[rev-vdW-DF2] Mg2Ga2Te2Se3 (C2/m): atomic volume = 26 Å^3/atom
[DFT-r2SCAN] In4SbAs2P (Pm), superlattice period 2 + 2: atomic volume = 29 Å^3/atom
[DFT-r2SCAN] SrSb2HfO6 (R3): atomic volume = 18 Å^3/atom
[SevenNet-l3i5+D3(BJ) (machine-learned potential)] SrAl2O4 (P21/m): atomic volume = 11 Å^3/atom [observed: SrAl2O4 (P21): volume = 13.71 Å³/atom (diffraction)]